Computed values

| Crystal | Symmetry | System | experiment | Theory | Result |
|---|---|---|---|---|---|
| trigonal ordered Zr0.5Ti0.5SeTe | P3m1, No. 156 | - | - | r²SCAN+D3(BJ) | unit cell dimension a 3.774 Å; lattice parameter c 12.87 Å; mass density 5.775 g cm⁻³; average nearest-neighbor distance 2.689 Å; shortest Ti nearest-neighbour distance 2.556 Å; longest Ti–neighbour distance in the first coordination sphere 2.808 Å |
| orthorhombic Ba2BiInS5 | Cmc21, No. 36 | - | a = 4.253, b = 18.252, c = 12.685 Å (293 K, diffraction, on the paper's own axes) | PBE | unit cell dimension a 4.201 Å; unit-cell edge length b 18.615 Å; lattice parameter c 12.952 Å |
| B20 FeGe | P213 | - | a = 4.7 Å (cubic B20) | vdW-DF3-opt2 | unit cell dimension a 4.629 Å |
| orthorhombic CaLaIn4 | Imm2, No. 44 | -3% uniaxial strain along [100] | - | r2SCAN | unit cell dimension a 4.670 Å; unit-cell edge length b 7.701 Å; lattice parameter c 9.228 Å; mass density 6.388 g cm⁻³; average nearest-neighbor distance 3.059 Å; shortest Ca nearest-neighbour distance 3.393 Å |
| cubic Li2Pd3B | P4332, No. 212 | - | a = 6.7 Å (polycrystal, electron diffraction) | LDA | unit cell dimension a 6.661 Å |
| tetragonal Y5FeTe4 | I4/m, No. 87 | - | - | r2SCAN | unit cell dimension a 9.676 Å; lattice parameter c 6.115 Å; mass density 5.863 g cm⁻³; average nearest-neighbor distance 2.811 Å; mean nearest-neighbour (NN) distance of iron for a coordination number of 4 2.535 Å |
| rhombohedral CaTiSb2 | R-3m, No. 166 | - | - | r2SCAN | unit cell dimension a 4.098 Å; lattice parameter c 21.80 Å; mass density 5.210 g cm⁻³; average nearest-neighbor distance 2.909 Å; mean nearest-neighbour (NN) distance of titanium for a coordination number of 6 2.828 Å |
| cubic CuCr2Se4 | Fd-3m, No. 227 | -1.5% uniaxial strain along [111] | unstrained CuCr2Se4 (spinel, Fd-3m): a = 10.356 Å, density 5.818 g/cm³ (ceramic, X-ray density) | PBEsol | unit cell dimension a 10.21 Å; mass density 6.040 g cm⁻³; average nearest-neighbor distance 2.378 Å; shortest Cr nearest-neighbour distance 2.479 Å; longest Cr–neighbour distance in the first coordination sphere 2.483 Å; mean transverse normal strain 0.510 % |
| theta-Al2O3 | - | +2.4% uniaxial strain along [100] | Al2O3 (C2/m): a = 11.86, c = 5.63 Å (powder, X-ray diffraction, on the paper's own axes); unstrained Al2O3 (θ, monoclinic, C2/m): density 3.56 g/cm³ | r2SCAN | unit cell dimension a 12.08 Å; unit-cell edge length b 2.892 Å; lattice parameter c 5.580 Å; mass density 3.582 g cm⁻³; average nearest-neighbor distance 1.786 Å; shortest Al nearest-neighbour distance 1.753 Å |
| trigonal Hf2ZrCN2 | P3m1, No. 156 | -1.5% uniaxial strain along [11-20] | - | r2SCAN | unit cell dimension a 3.243 Å; lattice parameter c 7.976 Å; mass density 11.26 g cm⁻³; average nearest-neighbor distance 2.248 Å; shortest Zr nearest-neighbour distance 2.297 Å; longest Zr–neighbour distance in the first coordination sphere 2.376 Å |
| rhombohedral Mg2Sc2Ag3 | R-3m, No. 166 | Hf atom occupying a Sc lattice site, 1 in 8 | - | r2SCAN | unit cell dimension a 4.825 Å; lattice parameter c 21.32 Å; average nearest-neighbor distance at the 10-coordinate dopant site 2.990 Å; change in average atomic volume -0.201 % |
| hexagonal Ti5Pb3 | P63/mcm, No. 193 | - | - | r2SCAN | unit cell dimension a 8.172 Å; lattice parameter c 5.527 Å; mass density 8.946 g cm⁻³; average nearest-neighbor distance 2.780 Å; shortest Pb nearest-neighbour distance 2.785 Å; longest Pb–neighbour distance in the first coordination sphere 3.299 Å |